Simulation summary

DFT-r2SCAN run on SrPtAs2 [P2/m, #10] finished: DOS at EF = 0.11 per eV per atom
DFT-r2SCAN run on AgBi3O6 [P2/m, #10] finished: E_above_hull = 49 meV atom⁻¹, cohesive energy Ec = 3.64 eV per atom, crystallographic density Dx = 9.01 g/cm³, SOC-corrected formation energy = -0.825 eV per atom
DFT-r2SCAN run on SnSe, isolated sheet (remark: doubtful: it relaxed to a cell whose proportions differ from the given one's by over 8%) finished: VBM depth below vacuum = 4.73 eV
DFT-r2SCAN run on Al5C3N [P63mc] finished: rms thermal displacement of Al atoms parallel to c at 298 K = 0.061 Å, u_rms of Al perpendicular to c at 298 K = 0.063 Å, rms thermal displacement of C atoms parallel to c at 298 K = 0.062 Å, u_rms of C perpendicular to c at 298 K = 0.060 Å, rms thermal displacement of N atoms parallel to c at 298 K = 0.059 Å, u_rms of N perpendicular to c at 298 K = 0.065 Å
DFT-r2SCAN run on Y2Ni5Zn12 [R-3m, #166] finished: plasma frequency = 3.33 eV, root-mean-square Fermi velocity = 3.46 ×10⁵ m/s, product of electrical resistivity ρ and carrier mean free path λ = 16.4 ×10⁻¹⁶ Ω m², ωp,min = 3.05 eV, highest plasma frequency ωp in any direction = 3.83 eV, resistivity scaling figure of merit ρλ for the best axis = 12.5 ×10⁻¹⁶ Ω m²
r²SCAN+rVV10 run on TiVS4 [C2/m, #12] finished: C_abs/V of a small sphere in water (400–700 nm) = 15 μm²/μm³, C_abs/V of a small sphere in water (700–1350 nm) = 5.5 μm²/μm³
r²SCAN+rVV10 run on Si–C–H glass (32 at.% Si, 63 at.% C and 5 at.% H, ρ = 2.841 g/cm³) (remark: a learned potential made the glass) finished: harmonic specific heat at 100 K = 0.145 J/(g K), harmonic specific heat at 150 K = 0.306 J/(g K), harmonic specific heat at 200 K = 0.469 J/(g K), harmonic specific heat at 250 K = 0.619 J/(g K), harmonic specific heat at 300 K = 0.749 J/(g K), harmonic specific heat at 400 K = 0.951 J/(g K)
r²SCAN+rVV10 run on C8H6AgN3O2 [P21/c, #14] finished: C46 = -2.1 GPa
DFT-PBEsol run on NiCu, thin film exposing the (001) face, slab thickness of about 12 Å finished: electron work function = 5.01 eV
r²SCAN+rVV10 run on cubic LuMg (100)/monoclinic PaCl5 (110) junction finished: shortest interfacial contact distance = 2.57 Å, potential step due to the interface dipole = -2.37 eV
DFT-r2SCAN run on MgRh2Zn6 [C2/m, #12] finished: CIE L* = 79, CIE a* = 0.00, b* coordinate in CIELAB colour space = 4, CIELAB chroma C* = 4
r²SCAN+SOC run on Li2BaMg2Ge2 [R-3m, #166] (remark: The undoped crystal's own electrons and holes change the coefficient by 10 μV/K or more up to 10²⁰ per cm³ at 300 K, up to 10²⁰ at 600 K and up to 10²⁰ at 900 K, and the second set's often at heavier doping and lower temperature too. Those values, of which some even have their sign reversed, hang on the overlap, and on giving electrons and holes the same relaxation time. r2SCAN can close a real gap. HSE06 gives these bands no gap) finished: thermopower of the undoped material at 300 K assuming DOS-proportional scattering = -16 μV K⁻¹, thermopower of the undoped material at 600 K assuming DOS-proportional scattering = -16 μV K⁻¹, thermopower of the undoped material at 900 K assuming DOS-proportional scattering = -17 μV K⁻¹
optB88-vdW run on neighborite (NaMgF3) finished: lattice constant a = 5.524 Å, b = 7.685 Å, c lattice constant = 5.361 Å; vs measured: a = 5.483, b = 7.647, c = 5.342 Å (175 K, diffraction, on the paper's own axes)
DFT-r2SCAN run on ScSe2 [C2/m, #12] finished: E_above_hull = 98 meV atom⁻¹, cohesive energy Ec = 4.57 eV per atom, crystallographic density Dx = 4.85 g/cm³
DFT-HSE06 run on ordered Sn0.75Ge0.25Se [Pm, #6], -1.5% strain applied along the [010] axis finished: calculated band-gap energy = 0.84 eV
DFT-r2SCAN run on NiCu5Zn [Cm, #8] finished: formation energy from the elements = -0.03 eV per atom
DFT-r2SCAN run on ScHf2Ni4Ge2Si2 [Immm, #71] finished: mean interband ε″ (800–2500 nm) = 22
DFT-r2SCAN run on MgAg6Zn5 [Immm, #71] finished: principal component of the electric field gradient at the magnesium site = 0.02 ×10²¹ V/m²
DFT-r2SCAN run on Sr3V2MoGe3 [Pmmn, #59] finished: maximum on-site magnetic moment = 1.50 μB, μ0M = 0.00 T, min(E_non-FM) − EFM = -88 meV per magnetic atom
WC run on Ta2Nb4As3Bi3 [Cm, #8] (remark: doubtful: it includes the strain energy of another functional's geometry) finished: formation energy from the elements = -0.08 eV per atom
DFT-r2SCAN run on BaAu4In2Ga [R-3m] finished: reflectance at 450 nm = 69 %, reflectance at 550 nm = 72 %, reflectance at 633 nm = 66 %, reflectance at 650 nm = 65 %
DFT-r2SCAN run on TlIn8Pb2 [I4/mmm] finished: density of states at the Fermi level = 0.447 per eV per atom
DFT-r2SCAN run on ZrTiNb3 [Cmcm] finished: 4d orbital population per Zr atom (occupied states) = 3.1, zirconium 4d band centre (filled states only, Fermi level at zero) = -1.57 eV, 3d orbital population per Ti atom (occupied states) = 2.8, titanium 3d band centre (filled states only, Fermi level at zero) = -1.23 eV, 4d orbital population per Nb atom (occupied states) = 4.3, niobium 4d band centre (filled states only, Fermi level at zero) = -1.55 eV
r²SCAN+U run on FeSc(AsO4)2 [I-4m2, #119] finished: mean net atomic charge of Fe from Bader analysis = 2.05 e, mean net atomic charge of Sc from Bader analysis = 2.19 e, mean net atomic charge of As from Bader analysis = 2.83 e, mean net atomic charge of O from Bader analysis = -1.24 e
r²SCAN+rVV10 run on Ag2CdP2S6 [C2/c, #15] finished: E_above_hull = 0.0 meV atom⁻¹, cohesive energy Ec = 3.41 eV per atom, crystallographic density Dx = 4.11 g/cm³
DFT-r2SCAN run on CdPtH6 [R-3, #148] finished: calculated band-gap energy = 1.21 eV
DFT-r2SCAN run on NbP [I41md], dilute Al solute (remark: it replaces Nb; with a chemical potential of -2.11 eV for the replaced atom) finished: solution energy referenced to the solute's elemental chemical potential = 0.93 eV
DFT-HSE06 run on Ruddlesden-Popper SrLa2Al2O7 finished: calculated smallest valence-to-conduction band separation at the same k-point = 4.67 eV, calculated SOC-corrected band gap = 4.39 eV
optB88-vdW run on Ni2SiO4 [Fd-3m, #227] finished: C33 = 337 GPa, C44 = 86.5 GPa, C66 = 86.5 GPa; vs measured: C44 = 106 GPa (single crystal, 293 K, Brillouin spectroscopy)
r²SCAN shifted to the HSE06 gap run on PdGeF6 [R-3] finished: refractive index extrapolated to infinite wavelength = 1.56, electronic dielectric constant = 2.43, real part of the complex refractive index at 589 nm = 1.57, long-wavelength birefringence = 0.012, 589 nm birefringence = 0.016, constringence = 47
DFT-r2SCAN run on chalcopyrite AgAlSe2 (remark: signs depend on the cell's orientation) finished: piezoelectric constant d14 = 13.1 pC/N, piezoelectric constant d36 = 2.8 pC/N
r²SCAN+rVV10 run on Cu2GaAlTe4 [I-42m], (103) surface, ending in half a plane of Cu over Te and Al, from the bulk band edges finished: VBM depth below vacuum = 4.73 eV